Q: What does SevenNet-0 (machine-learned potential) give for Pb7S3Se3Te in R3m (+2% biaxial strain in the (0001) plane)?
A: The volume is 30 Å³ per atom.

Task: estimate the SevenNet-l3i5 (machine-learned potential) result for PbCd3Se2S2 in C2.
Answer: volume 30 Å³ per atom

Q: What does optB88-vdW give for Mg3AgCu2 in P4/mmm?
A: The volume is 16 Å³ per atom.

Task: estimate the DFT-r2SCAN result for PdPtSbO6 in C2/c.
Answer: volume 11 Å³ per atom

Task: estimate the r2SCAN+rVV10 result for RhPtInSb in Pmma.
Answer: volume 19 Å³ per atom

Task: estimate the DFT-r2SCAN result for Ca2Zn3In in Fmmm.
Answer: volume 23 Å³ per atom

Q: What does PET-OMat-S (machine-learned potential) give for Zr2Sn2FeCo in P4212?
A: The volume is 18 Å³ per atom.

Task: estimate the PET-OMAD-S (machine-learned potential) result for BaSbO3 in Pm-3m (pressurized to 2 GPa).
Answer: volume 15 Å³ per atom

Task: estimate the PBEsol+D3 result for Cd3Hg3Se5Te in P3m1.
Answer: volume 29 Å³ per atom

Q: What does r2SCAN+rVV10 give for Hf4NiPd7Sn4 in P-43m?
A: The volume is 17 Å³ per atom.

Task: estimate the DFT-r2SCAN result for MgZr2Ir2 in P4/mbm.
Answer: volume 19 Å³ per atom

Task: estimate the AM05 result for PdCuSb2 in P-3m1.
Answer: volume 20 Å³ per atom

Q: What does DFT-r2SCAN give for Fe3Ni6Al in P21/m?
A: The volume is 11 Å³ per atom.

Q: What does r2SCAN+D3(BJ) give for CuNCO in P21/m?
A: The volume is 13 Å³ per atom.

Task: estimate the r2SCAN+rVV10 result for Ge3SbTe6 in P21/m.
Answer: volume 30 Å³ per atom

Task: estimate the DFT-r2SCAN result for In2Te in R-3m (pressurized to 8 GPa).
Answer: volume 26 Å³ per atom

Task: estimate the EAM (force field) result for β-wolfram.
Answer: volume 15 Å³ per atom
Measurements on it find a volume of 16.42 Å³/atom (diffraction).

Task: estimate the DFT-PBEsol result for Ca2Ga2O5 in Ima2 (+2.4% axial strain in the [010] direction).
Answer: volume 12 Å³ per atom

Q: What does DFT-r2SCAN give for RbKO in R-3m?
A: The volume is 24 Å³ per atom.

Task: estimate the rev-vdW-DF2 result for Sn2HfF8 in C2/m (under biaxial strain of -0.75% in the (001) plane).
Answer: volume 17 Å³ per atom

Q: What does r2SCAN+U+rVV10 give for PbMnVCl6 in P-31c?
A: The volume is 25 Å³ per atom.

Q: What does HSE06+D3(BJ) give for BiIn2ScTe6 in Cm?
A: The volume is 30 Å³ per atom.

Task: estimate the r2SCAN+rVV10 result for cubic antiperovskite Sr3GeO in Pm-3m.
Answer: volume 25 Å³ per atom
In the lab, Sr3GeO (Pnma) shows a volume of 25.73 Å³/atom (diffraction).

Task: estimate the DFT-r2SCAN result for KZr8Ga2Si4As2 in Cmmm.
Answer: volume 20 Å³ per atom

Q: What does r2SCAN+rVV10 give for La2Au3As3 in P63/mcm?
A: The volume is 25 Å³ per atom.

Q: What does DFT-r2SCAN give for SrLaAgSeTe2 in Cmcm?
A: The volume is 31 Å³ per atom.

Task: estimate the DFT-r2SCAN result for Hf4C2AsP in P-6m2.
Answer: volume 16 Å³ per atom

Q: What does DFT-r2SCAN give for YPt2Ag in I4/mmm?
A: The volume is 18 Å³ per atom.

Task: estimate the DFT-r2SCAN result for Y3ZnGa in Cmcm.
Answer: volume 25 Å³ per atom

Task: estimate the TM result for Ti2FeIr2PdTl2 in P-4m2.
Answer: volume 16 Å³ per atom

Task: estimate the DFT-PBEsol result for SrN6 in Fddd.
Answer: volume 15 Å³ per atom

Task: estimate the DFT-PBEsol result for SrCdBiF in P4/nmm (+2% axial strain in the [110] direction).
Answer: volume 24 Å³ per atom